First-principles data

Mg2Zn5S7 (space group R3m) was studied in DFT-r2SCAN, where its bulk modulus K equals 72 GPa.

CaMg8Rh4 (space group I4/mmm) was studied in DFT-r2SCAN, where its unscreened free-carrier plasma energy ħω_p equals 4.45 eV, its minimum Drude plasma frequency over polarization directions equals 3.57 eV, its lowest plasmon energy equals 10.69 eV, its −ε_1/ε_2 at 633 nm equals 0.40, its solar absorptance of an opaque sample equals 38 % and its daylight transmission at 10 nm thickness equals 36 %.

Within r²SCAN with HSE06 band edges, Te vacancy in BaWTeO5F2 (space group P21/c) (remark: further charges may be stable) is found to have a number of singly occupied orbitals in the +2 charge state of 0.00, a number of singly occupied orbitals in the 0 charge state of 2, a number of singly occupied orbitals in the -2 charge state of 0.00, a number of singly occupied orbitals in the -3 charge state of 1 and a number of singly occupied orbitals in the -4 charge state of 0.00.

Al2SeSTe (space group Cc) was studied in DFT-r2SCAN, where its volume equals 27.3 A^3/atom.

Within r²SCAN+rVV10, tetragonal Ta2Ni(101) deposited on cubic BN(110) (remark: this method failed a lab check: work of separation) is found to have a work of separation W_sep of 2.68 J/m^2.

LaNiRhSnP (space group P4/nmm) was studied in DFT-r2SCAN, where its magnitude of e²qQ/h at the Ni site equals 4.76 MHz, its highest NQR transition frequency for Ni equals 2.38 MHz, its EFG tensor eigenvalue V_zz for Rh equals -4.36 ×10²¹ V/m², its asymmetry parameter of the electric field gradient at Rh equals 0.00, its EFG tensor eigenvalue V_zz for Sn equals -11.3 ×10²¹ V/m² and its asymmetry parameter of the electric field gradient at Sn equals 0.00.

NaHgMnCl6 (space group C2/c) was studied in r²SCAN+U+rVV10 shifted to the HSE06 gap, where its computed excess of the optical onset over the energy gap equals 0.05 eV, its photon energy at which the direct absorption coefficient reaches 10 μm⁻¹ equals 2.17 eV, its direct optical absorption coefficient α at λ = 589 nm equals 3.2 per μm and its ideal solar cell efficiency for a 0.5 μm thick absorber with direct absorption only equals 19.4 %.

In the lab, unstrained ZnS (16-layer polytype, P63mc) shows a volume of 19.78 Å³/atom (diffraction). ZnS (space group P63mc) (-0.5% uniaxial deformation along [1-100]) was studied in Stillinger-Weber (force field), where its volume equals 19.7 A^3/atom.

Within DFT-HSE06, K replacing Ba (K_Ba) in BaY2Si2O7F2 (space group P-1) (remark: further charges may be stable) is found to have a (0/-1) defect level above the top of the valence band of 0.67 eV and a (0/-1) defect level below the bottom of the conduction band of 6.26 eV.

Within r²SCAN+rVV10, KNaPbS2 (space group C2/m) is found to have an in-plane effective electron mass m*_e,∥ of 0.39 m_e, an electron DOS mass m_de of 0.56 m_e, a conduction band effective density of states N_c at 300 K of 1.1e+19 cm^-3, a splitting between the lowest and second-lowest conduction bands of 1.04 eV, an effective mass of holes of 2.6 m_e and a m_h* (∥ layers) of 3.4 m_e.

the Tc3La/a-ZrO2 interface was studied in r²SCAN with HSE06 band edges (remark: a learned potential made the glass; doubtful), where its hole injection barrier equals 4.33 eV.

Within DFT-HSE06, a random substitutional alloy of Zn0.244Mg0.756Te (space group F-43m) is found to have a computed SOC-corrected band gap of 2.71 eV and a computed band gap bowing parameter of 0.61 eV.

Ba2CaTeO6 (space group Fm-3m) was studied in DFT-r2SCAN, where its heat capacity per unit mass at 300 K equals 0.380 J/g·K.

SrLa2P (space group R-3m) was studied in r²SCAN+rVV10, where its volume equals 39.5 A^3/atom.

Within r²SCAN with HSE06 band edges, an Al-on-N antisite (Al_N) in Al2(CN2)3 (space group R-3c) (remark: further charges may be stable) is found to have a number of singly occupied orbitals in the +4 charge state of 0.00, a number of singly occupied orbitals in the +3 charge state of 1, a number of singly occupied orbitals in the +2 charge state of 0.00, a number of singly occupied orbitals in the +1 charge state of 1 and a number of singly occupied orbitals in the 0 charge state of 0.00.

Ca3Cm2Sb3O14 (space group P-1) was studied in DFT-r2SCAN, where its number of electrons in occupied 6d states per curium atom equals 1.2, its centre of gravity of the filled curium 6d states with respect to the Fermi energy equals -3.40 eV, its number of electrons in occupied 5f states per curium atom equals 7.0, its centre of gravity of the filled curium 5f states with respect to the Fermi energy equals -1.73 eV, its antimony 5s occupation number per atom equals 0.7 and its centre of gravity of the occupied Sb 5s states with respect to the Fermi energy equals -8.59 eV.

YBiSe3 (space group R3m) (calculated at 300 K) was studied in r²SCAN+rVV10, where its lattice thermal conductivity (k_L) equals 3.0 W/m-K, its κ_L (isotopically pure) equals 3.1 W/m-K, its κ_ph with boundary scattering for 100 nm grains equals 2.0 W/m-K, its lattice contribution to the thermal diffusivity equals 2.2 mm²/s, its isochoric heat capacity per unit volume equals 1.40 MJ/(m³ K) and its heat-capacity-weighted mean anharmonic linewidth relative to frequency (%) equals 1.7.

Within r²SCAN+rVV10, tetragonal AlInP2(100) [zincblende (110)] deposited on monoclinic Gd3BiO3(100) is found to have a work of separation W_sep of 1.54 J/m^2, a shortest film–substrate distance of 1.81 Å and an interface dipole of 1.64 eV.

Within EAM (force field), TaMo5 (space group P2/m) (+2% uniaxial strain along [100]) is found to have a volume of 16.1 A^3/atom.

Within DFT-r2SCAN, Sr2GeO4 (space group Pnma) is found to have a volume of 14.9 A^3/atom.

When Bi2Te3 (R-3m) is measured, the band gap is 0.13 eV (tetradymite-type, 300 K). Within G0W0 and the Wannier-Mott model, for the lowest exciton, which may be dark or indirect, alpha-Bi2Te3 (cell and ions relaxed in r2SCAN+rVV10) (remark: with the binding by the Wannier–Mott model) is found to have a computed optical bandgap (E_g^opt) of 0.88 eV.

Within DFT-r2SCAN, Ba4LaPd3O12 (space group C2/m) is found to have an EFG tensor eigenvalue V_zz for La of -5.73 ×10²¹ V/m², an asymmetry parameter of the electric field gradient at La of 0.18, a magnitude of e²qQ/h at the La site of 28.5 MHz and a highest NQR transition frequency for La of 6.09 MHz.

Ti3Mo4 (space group I4/mmm) was studied in DFT-r2SCAN, where its c33 equals 266.7 GPa, its c44 equals 65.24 GPa, its VRH Poisson's ratio equals 0.307, its longitudinal sound velocity v_l (polycrystalline) equals 6.053 km/s, its transverse elastic wave velocity in the polycrystal equals 3.196 km/s and its Debye temperature (elastic) equals 422.4 K.

Within DFT-r2SCAN, Na2Al(CO3)(PO4) (space group P21/m) is found to have a magnitude of e²qQ/h at the Al site of 2.11 MHz, a highest NQR transition frequency for Al of 0.575 MHz, an EFG tensor eigenvalue V_zz for C of 2.96 ×10²¹ V/m², an asymmetry parameter of the electric field gradient at C of 0.35, an EFG tensor eigenvalue V_zz for P of -1.80 ×10²¹ V/m² and an asymmetry parameter of the electric field gradient at P of 0.09.

Within DFT (LDA), Zr4GaSi (space group I422) (remark: doubtful: it includes the strain energy of another functional's geometry) is found to have a ΔH_f of -0.65 eV/atom.

PbPaF6 (space group Fm-3m) was studied in DFT-r2SCAN, where its E_hull equals 72 meV/atom, its cohesive energy equals 5.29 eV/atom, its ρ_calc equals 4.54 g/cm3 and its formation energy with SOC equals -3.434 eV/atom.

NaCuTeSe3 (space group P21/m) was studied in r²SCAN+rVV10, where its small-sphere absorption in water over the 400–700 nm range equals 10 μm²/μm³ and its small-sphere absorption in water over the 700–1350 nm range equals 2.3 μm²/μm³.

CsUSe3 (space group Pm-3m) was studied in r²SCAN+rVV10, where its computed direct band gap equals 0.62 eV and its computed SOC-corrected band gap equals 0.30 eV.

Within HSE06 + SOC, n-type carriers in LN-type ZnTiO3 is found to have a maximum power factor per unit relaxation time (PF/τ) at 300 K of 45 ×10¹⁰ W/(m K² s), a maximum power factor per unit relaxation time (PF/τ) at 600 K of 54 ×10¹⁰ W/(m K² s) and a maximum power factor per unit relaxation time (PF/τ) at 900 K of 52 ×10¹⁰ W/(m K² s).

Within r²SCAN+rVV10 with HSE06 band edges, a Mg-on-Al antisite (Mg_Al) in Mg2Al2S5 (space group P-3m1) (in the growth regime where the defect forms most readily) (remark: further charges may be stable) is found to have a ΔH_f (E_F = E_VBM + E_g/2) of -0.35 eV.

TaPd2Cu (space group P4/mmm) was studied in EAM (force field), where its volume equals 15.3 A^3/atom.

Within PET-MAD-S 1.6+D3(BJ) (machine-learned potential), a two-dimensional structure of BSe (space group Fmm2) (2L) is found to have a cleavage energy of 0.34 J/m^2.